DFT results

## MgxZn1−xO (x = 0.877) (space group Fm-3m, No. 225), substitutionally disordered alloy
r²SCAN results
energy of formation: -2.80 eV per atom

## ordered Hg0.5Zn0.5Se (space group I-42d, No. 122), selenium self-interstitial (Se_i), at the chemical potential limit most favorable to the defect
r²SCAN+rVV10 with HSE06 band edges results
formation energy with Fermi level at valence band top (charge +2): 1.14 eV
formation energy with Fermi level at valence band top (charge +1): 1.40 eV
formation energy with Fermi level at valence band top (charge 0): 1.80 eV

## Nb3SiS6 (space group P6322)
r²SCAN results
colour CIELAB (L*): 73
colour CIELAB (a*): -2
colour CIELAB (b*): 2
colour CIELAB (C*): 3

## Ba2LaAg5S6 (space group C2/m, No. 12), magnesium on the lanthanum site (MgLa), at the chemical potential limit most favorable to the defect
r²SCAN with HSE06 band edges results
remark: further charges may be stable
formation energy with Fermi level at valence band top (charge +1): 1.14 eV
formation energy with Fermi level at valence band top (charge -1): 1.41 eV

## Nb2Mn3Al (space group P63/mmc), double counting: fixed, bands: pbesol, kelvin: 600
PBEsol+DMFT at 600 K with a fixed double counting, paramagnetic results
paramagnet's gap by DMFT: 0.0 eV
mass enhancement by DMFT: 2.56
electronic heat capacity coefficient γ by DMFT, per formula unit: 73.2 mJ/(mol K²)
paramagnet's largest lasting local moment along one axis by DMFT: 1.34 μB
largest instantaneous local moment along one axis by DMFT: 2.43 μB

## Sr2Pt2In (space group C2/c, No. 15), neutral strontium vacancy defect (VSr), Sr-rich
r²SCAN results
unrelaxed formation energy: 2.91 eV
change of net moment: 0.0 μB

## Ca2SiAl (space group Cmcm, No. 63)
r²SCAN results
energy of formation: -0.40 eV per atom

## BaSi4O9 (space group P-6c2, No. 188), chlorine on the oxygen site (ClO), position 12l, fractional coordinates 0.11, 0.44, 0.11, optimal growth conditions for incorporating the defect
r²SCAN with HSE06 band edges results
formation energy with Fermi level in mid gap: 2.45 eV

## Ca2ZnOsO6 (space group P2_1/c, No. 14)
r²SCAN results
states at the Fermi level per eV per atom of its element (Ca 3d): 0.043
states at the Fermi level per eV per atom of its element (Zn 3d): 0.022
states at the Fermi level per eV per atom of its element (Os 5d): 1.34
states at the Fermi level per eV per atom of its element (O 2p): 0.24

## Ge/Bi-doped Ta2O5 glass (13 cation % Ge and 10 cation % Bi)
r²SCAN results
remark: a learned potential made the glass
static dielectric constant: 16.153

## Pt2CuGe (space group Cmcm, No. 63)
r²SCAN results
absorption of a small sphere in water (400 to 700 nm): 17 μm²/μm³
absorption of a small sphere in water (700 to 1350 nm): 5.3 μm²/μm³

## ordered Ge0.2Sn0.8S0.4Te0.6 (space group I4/mmm, No. 139)
PBEsol results
remark: without LO-TO splitting
top optical phonon: 171 cm⁻¹

## Gd6Cu2ZnAg3 (space group I4mm, No. 107)
r²SCAN results
remark: without LO-TO splitting
top optical phonon: 126 cm⁻¹

## TbHoCl3 (space group C2/m, No. 12)
r²SCAN+rVV10 results
hole mass (along a): 1.7 m_e
hole mass (along b): 1.7 m_e

## Rb2PdH6 (space group Fm-3m, No. 225), -0.5% (001) biaxial strain
G0W0+BSE results
binding energy of the lowest direct exciton: 1.355 eV
refractive index at 589 nm with excitons: 1.768

## AgPtCuAl5 (space group P4mm), +0.75% uniaxial strain along [001]
PBEsol results
density of states within about 0.2 eV of the Fermi level: 0.293 states/eV per atom
energy relative to the unstrained cell: 0.396 meV/atom
uniaxial stress, positive in tension: 1.053 GPa

## Y2PdGe3 (space group P6/mmm)
r²SCAN results
mean Bader charge (Y): 1.72 e
mean Bader charge (Pd): -1.14 e
mean Bader charge (Ge): -0.77 e

## cubic CoSi (110)/tetragonal Nb5Se4 (100) interface
r²SCAN+rVV10 results
work of separation: 0.87 J/m²
shortest distance across: 2.27 Å
contact potential: 0.96 eV

## TlAuBr3 (space group Cmc2_1, No. 36)
r²SCAN+rVV10 results
states at the Fermi level: 0.10 per eV per atom

## FeSnWO6 (space group C2/c, No. 15)
r²SCAN+U results
mean Bader basin volume (Fe): 9.0 Å³
mean Bader basin volume (Sn): 9.9 Å³
mean Bader basin volume (W): 8.5 Å³
mean Bader basin volume (O): 12.3 Å³

## CH7CuN9 (space group C2/c)
r²SCAN+rVV10 results
electron mass (at 9° from a): 18 m_e
electron mass (along b): 26 m_e

## K2BaCeBr8 (space group Pmmm, No. 47)
r²SCAN+rVV10 results
energy above hull: 77 meV/atom
cohesive energy: 3.68 eV/atom
density: 3.98 g/cm³

## ZrGe (space group Pnma, No. 62)
r²SCAN results
highest phonon energy: 32 meV

## Sr3Cu2Zn9 (space group Immm, No. 71)
r²SCAN results
electrons per atom (filled shells, Cu 3d): 9.8
band centre from the Fermi level (filled shells, Cu 3d): -3.03 eV
electrons per atom (filled shells, Zn 3d): 10
band centre from the Fermi level (filled shells, Zn 3d): -7.43 eV

## Pd5In2Ga (space group Pbam, No. 55)
r²SCAN results
absorption of a small sphere in water (400 to 700 nm): 23 μm²/μm³
absorption of a small sphere in water (700 to 1350 nm): 4.4 μm²/μm³

## ordered CdSn0.5Si0.5As2 (space group I-4, No. 82)
PBEsol+D3(BJ) results
remark: doubtful: the gap is so narrow that the bands may be inverted
mean electron mass: 0.02 electron masses

## HgTeS3 (space group P21/c)
r²SCAN results
bulk modulus: 21 GPa

## ordered LiBaMgAlGe0.5Si0.5N4 (space group C2, No. 5)
PBEsol ΔSCF, scaled to measurement results
estimated energy of Ce³⁺'s lowest 4f-5d absorption: 2.12 eV

## RbTbZnTe3 (space group Cmcm)
r²SCAN+rVV10 results
rms displacement at 298 K (Rb, a): 0.139 Å
rms displacement at 298 K (Rb, b): 0.146 Å
rms displacement at 298 K (Rb, c): 0.203 Å
rms displacement at 298 K (Tb, a): 0.101 Å
rms displacement at 298 K (Tb, b): 0.137 Å
rms displacement at 298 K (Tb, c): 0.109 Å

## NH4MgBr3 (space group P6_3, No. 173)
r²SCAN with spin–orbit coupling results
valence spin splitting: 3 meV
conduction spin splitting: 0.00 meV

## SrO2 (space group I4/mmm, No. 139)
r²SCAN results
strongest Raman line: 114 cm-1
strongest Raman line percent of area: 59
strongest Raman line efficiency: 200 ×10⁻⁹ per cm per sr
total Raman efficiency: 330 ×10⁻⁹ per cm per sr
mean electronic permittivity: 3.10

## Y3ZnS (space group Pnma, No. 62)
r²SCAN+rVV10 results
energy of formation: -1.05 eV per atom